## MgFe2O3 (space group C2/m), under 3 GPa
r2SCAN results
remark: not the ground state
unit-cell parameter a: 5.101 Å
b lattice parameter: 9.065 Å
lattice parameter c: 2.941 Å
density ρ: 5.351 g/cm3
mean NN distance: 2.093 Å
shortest Fe–X distance (X in the first shell): 2.123 Å

## beryllium bromide (space group Ibam)
HSE06+D3 results
unit-cell parameter a: 5.465 Å
b lattice parameter: 10.371 Å
lattice parameter c: 5.479 Å
experiment: a = 5.569, b = 10.405, c = 5.543 Å (diffraction, on the paper's own axes)